First-principles data

Task: estimate the PET-MAD-S 1.6 (machine-learned potential) result for a neutral Sc vacancy in monoclinic Sc2Ta3C4 (No. 12) (27-atom cell, from the pure elements).
Answer: formation energy 5.3 eV

Q: What does PET-OMAD-S (machine-learned potential) give for ZnGa3AsTe4 (P1)?
A: The shear modulus (Hill average) is 23.70 GPa, the Young's modulus (Hill average) is 58.58 GPa, the Poisson's ratio (Hill average) is 0.236, the longitudinal speed of sound in a polycrystal is 3.475 km/s, the transverse speed of sound in a polycrystal is 2.043 km/s and the elastic Debye temperature is 222.2 K.

Q: What does DFT (r2SCAN) give for tetragonal SrRhIrGe2 (No. 129)?
A: The resistivity times mean free path along worst axis is 63.7 ×10⁻¹⁶ Ω m².

Q: What does HSE06+D3 give for orthorhombic RuW17Se36 (No. 38)?
A: The computed band gap is 0.9 eV.

Task: estimate the DFT (r2SCAN) result for rhombohedral ScTi2Cu6 (No. 166).
Answer: states at the Fermi level 0.67 per eV per atom

Q: What does DFT (r2SCAN) give for Ba8Sr3CaW4O24 (P-1)?
A: The density is 6.71 g/cm³.

Q: What does DD-r2SCANH with spin-orbit coupling give for clinopyroxene magnesium metagermanate?
A: The computed band gap is 6.4 eV.
When MgGeO3 (Pbca) is measured, the optical gap is 5.68 eV (polycrystal, 295 K, diffuse reflectance).

Q: What does r2SCAN + SOC give for holes in the valence band of trigonal BaTiV2O8 (No. 164)?
A: The Seebeck coefficient at 300 K (doping 1e+18 per cm³) is 634 μV/K, the Seebeck coefficient at 300 K (doping 1e+19 per cm³) is 436 μV/K, the Seebeck coefficient at 300 K (doping 1e+20 per cm³) is 238 μV/K and the Seebeck coefficient at 300 K (doping 1e+21 per cm³) is 62 μV/K.

Q: What does DFT (r2SCAN) give for orthorhombic cesium orthoborate (No. 55)?
A: The energy above hull is 6 meV/atom, the cohesive energy is 4.44 eV/atom and the density is 4.77 g/cm³.

Task: estimate the DFT (r2SCAN) result for monoclinic Ag2Ga3 (No. 15).
Answer: plasma frequency 5.55 eV, rms Fermi velocity 8.52 ×10⁵ m/s, resistivity times mean free path 14.4 ×10⁻¹⁶ Ω m², lowest plasma frequency 5.21 eV, highest plasma frequency 6.06 eV and resistivity times mean free path along best axis 12.6 ×10⁻¹⁶ Ω m²

Q: What does DFT (r2SCAN) give for rhombohedral lanthanum yttriate (No. 148)?
A: The shear modulus is 49 GPa and the Young's modulus is 130 GPa.

Q: What does hybrid DFT (HSE06) give for S replacing F in rhombohedral iridium(III) fluoride (No. 167)?
A: The transition level above valence band (+1/0) is 0.24 eV, the transition level below conduction band (+1/0) is 2.99 eV, the transition level above valence band (0/-1) is 2.60 eV and the transition level below conduction band (0/-1) is 0.62 eV.